r²SCAN run on In3B3AlAs7 (R3m) finished: calculated band gap = 0.00 eV
r²SCAN run on Au4Zn3 (R-3) finished: calculated band gap = 0.00 eV
HSE run on C14H15NO2S2 (P21) finished: calculated band gap = 4.57 eV
LDA+SOC run on MoSn2 (Fddd) finished: calculated band gap = 0.00 eV
rVV10 run on SnZr3STe7 (P3m1), (0001)-plane biaxial strain: -1.2% finished: calculated band gap = 0.00 eV
r²SCAN run on BaMg2Zn (R3m) finished: calculated band gap = 0.00 eV
HSE run on SrHfO3 (R-3c) finished: calculated band gap = 5.72 eV; vs measured: SrHfO3 (cubic perovskite, Pm-3m): band gap 6.1 eV
HSE run on Cs3Ba2USe6 (C2/m) finished: calculated band gap = 2.25 eV
DD-RSH-CAM with spin-orbit coupling run on rock-salt GaN (Fm-3m) finished: calculated band gap = 2.24 eV; vs measured: GaN (P63mc): band gap 3.44 eV (direct)
r²SCAN+D3(BJ) run on TaSe2 (R-3m), +2.4% axial strain in the [1-100] direction finished: calculated band gap = 0.00 eV; vs measured: unstrained TaSe2 (P63/mmc): band gap 0 eV (a metal, no gap)
HSE06+D3(BJ) run on AgC4N3 (Ima2) finished: calculated band gap = 4.68 eV
AM05 run on Ag4Cl2IBr (I-4) finished: calculated band gap = 1.25 eV
GGA-PBEsol run on CaPb2Te3 (Immm), -0.5% axial strain in the [010] direction finished: calculated band gap = 1.04 eV
HSE run on ScInSe3 (Cmc21) finished: calculated band gap = 1.39 eV
HSE run on SrYAgSSe2 (Cmcm), on the lattice of BaYAgSSe2 finished: calculated band gap = 2.47 eV
HSE run on SnP3O9 (P312) finished: calculated band gap = 4.65 eV
HSE run on C12H8Hg2I4N6 (P-1) finished: calculated band gap = 1.98 eV
r²SCAN run on CaZnO2 (Pnma) finished: calculated band gap = 2.69 eV
evGW0@PBEsol run on ZrS2 (Fd-3m) finished: calculated band gap = 1.50 eV; vs measured: ZrS2 (P-3m1): band gap 1.82 eV
r²SCAN run on Y2CoPt3Ga4 (P-4m2) finished: calculated band gap = 0.00 eV
HSE run on Gd2(C2O4)(HPO3)2·4H2O (P-1) finished: calculated band gap = 5.62 eV
r²SCAN+D3(BJ) run on Hf2Se4BrCl3 (P1) finished: calculated band gap = 1.66 eV
r²SCAN run on SrRhGa2 (R-3m) finished: calculated band gap = 0.00 eV
r²SCAN+rVV10 run on TaBTe (R-3m) finished: calculated band gap = 0.00 eV
HSE run on K2OsBr6 (C2/m) finished: calculated band gap = 1.42 eV
HSE run on Li6AtBr5 (C2/m) finished: calculated band gap = 4.95 eV
HSE run on Ba4InSbO8 (Cmmm) finished: calculated band gap = 4.19 eV
HSE run on RbCaInCl6 (P-31c) finished: calculated band gap = 5.40 eV
B3PW91 run on NaFeCr2O8 (C2/m) finished: calculated band gap = 2.85 eV
HSE run on Li2HgZnF8 (C2/m) finished: calculated band gap = 0.00 eV
HISS run on Th3Te3H3IBr2 (Cm) finished: calculated band gap = 2.84 eV
r²SCAN+rVV10 run on Cs2ScI5 (I4mm) finished: calculated band gap = 2.89 eV